DFT-r2SCAN run on Ti₂Ir₂Co₂ZnGa [No. 115] finished: density of states within about 0.4 eV of the Fermi level = 0.349 states/eV per atom, spin polarisation near the Fermi level = 49.95 %, largest spin moment on one atom = 1.114 μB
r²SCAN+U run on TlFe(PO₄)₂ [No. 12] finished: nearest neighbours (P–O) = 1.51 Å, nearest neighbours (Fe–O) = 1.92 Å, nearest neighbours (Tl–O) = 2.13 Å
DFT-r2SCAN run on Pd₂Au₃Al₂ [No. 12] finished: absorption of a small sphere in water (400 to 700 nm) = 26 μm²/μm³, absorption of a small sphere in water (700 to 1350 nm) = 3.5 μm²/μm³
r²SCAN+rVV10 run on α-Ga(001)/trigonal magnesium iodide (01-11) interface (remark: this method failed a lab check: work of separation) finished: work of separation = 0.283 J/m²
r²SCAN+U run on Rb₂Nb₆VCl₁₈(11-20) [No. 148], outermost layer a half-occupied layer of Cl, subsurface 2 Cl, Cl, Nb, a half-occupied layer of Cl and NbCl, from the bulk band edges finished: surface electron affinity = 4.26 eV
HSE06+D3 run on ZrP₂O₆H₂ [No. 164] finished: lattice constant a = 5.443 Å, density = 2.946 g/cm³, mean distance to the nearest neighbour = 1.520 Å, shortest distance from P to its first shell of neighbours = 1.391 Å, longest distance from P to its first shell of neighbours = 1.515 Å [observed: a = 5.418, c = 5.579 Å (diffraction)]
r²SCAN+rVV10 run on La₆Ag₂ON [No. 14] finished: electrons per atom (filled shells, O 2p) = 4.8, band centre from the Fermi level (filled shells, O 2p) = -5.19 eV, electrons per atom (filled shells, N 2p) = 3.9, band centre from the Fermi level (filled shells, N 2p) = -3.21 eV
r²SCAN+rVV10 run on amorphous Ti82La18 oxide (remark: a learned potential made the glass) finished: mean Born charge (La) = 4.56 e, mean Born charge (O) = -2.63 e, mean Born charge (Ti) = 5.13 e
DFT-r2SCAN run on BaSrAg₁₀ [No. 47] finished: mean Bader basin volume (Ba) = 27.0 Å³, mean Bader basin volume (Sr) = 20.3 Å³, mean Bader basin volume (Ag) = 21.8 Å³
r²SCAN+U run on ScSnMoO₆ [No. 102], at 300 K finished: lattice thermal conductivity within one 100 nm grain (a) = 8.2 W/(m K), lattice thermal conductivity within one 100 nm grain (b) = 8.2 W/(m K), lattice thermal conductivity within one 100 nm grain (c) = 7.6 W/(m K)
PBE0-1/3 run on CdGa₂SiAs₄ [No. 121] finished: calculated band gap = 2.37 eV
DFT-r2SCAN run on CaIrZnAl [No. 38], iridium-193 Mössbauer spectra finished: mean isomer shift against Ir metal = 1.25 mm/s
DFT-r2SCAN run on Mg₆GaO₈ [No. 225] finished: rms displacement along one axis at 0 K (Mg) = 0.049 Å, rms displacement along one axis at 0 K (Ga) = 0.036 Å, rms displacement along one axis at 0 K (O) = 0.052 Å
r²SCAN with HSE06 band edges run on MgSn₂O₅ [No. 63], vacancy on the Sn sublattice (VSn) (remark: further charges may be stable) finished: zero phonon line (electron capture at charge +1) = 2.20 eV, relaxation energy (electron capture at charge +1) = 1.58 eV
r²SCAN with spin–orbit coupling run on Ca₂BiGaO₆ [No. 14], conduction electrons finished: highest power factor over relaxation time (300 K) = 3.2 ×10¹⁰ W/(m K² s), highest power factor over relaxation time (600 K) = 8.8 ×10¹⁰ W/(m K² s), highest power factor over relaxation time (900 K) = 16 ×10¹⁰ W/(m K² s)
r²SCAN+rVV10 with HSE06 band edges run on Pnma SrY2O4(001) on P31c Ge3N4(10-10) finished: valence offset (film less substrate) = -1.34 eV, conduction offset (film less substrate) = 0.137 eV
r²SCAN+U run on BiNiNbO₅ [No. 2] finished: electron density of states mass = 3.7 m_e, effective density of conduction states at 300 K = 1.7e+20 per cm³, distance to the next conduction band of its spin = 0.03 eV, hole mass = 3.0 m_e, hole density of states mass = 4.3 m_e, effective density of valence states at 300 K = 2.2e+20 per cm³
PET-MAD-S 1.6 (machine-learned potential) run on Cd₃MgS₄ [No. 160] finished: volume = 24.7 Å³ per atom
DFT-PBEsol run on HfRhPdSn [F-43m] finished: formation energy = -0.74 eV per atom
DFT-r2SCAN run on Na₂LuMoO₄(PO₄) [No. 73] finished: mean Bader charge (Na) = 0.91 e, mean Bader charge (Lu) = 2.29 e, mean Bader charge (Mo) = 2.71 e, mean Bader charge (P) = 3.88 e, mean Bader charge (O) = -1.34 e
DFT-r2SCAN run on Y₂As₄O₉ [No. 2] finished: energy above hull = 8 meV/atom, cohesive energy = 5.25 eV/atom, density = 4.65 g/cm³
DFT-r2SCAN run on Sr₂Pt₄Ga₃Sb [No. 115] finished: mean Bader charge (Sr) = 1.45 e, mean Bader charge (Pt) = -1.19 e, mean Bader charge (Ga) = 0.51 e, mean Bader charge (Sb) = 0.33 e
DFT-PBEsol run on PdNiSn₄ [No. 123], +2.25% uniaxial strain along [001], other dimensions held finished: density of states within about 0.2 eV of the Fermi level = 0.421 states/eV per atom, energy relative to the unstrained cell = 4.335 meV/atom, uniaxial stress, positive in tension = 3.000 GPa
DFT (LDA) run on Pb₃O₄ [No. 55] (remark: without LO-TO splitting) finished: highest zone-center phonon frequency = 520 cm⁻¹ [observed: Pb3O4 (minium, P42/mbc): highest zone-centre phonon = 548 cm⁻¹ (powder, 295 K, micro-Raman)]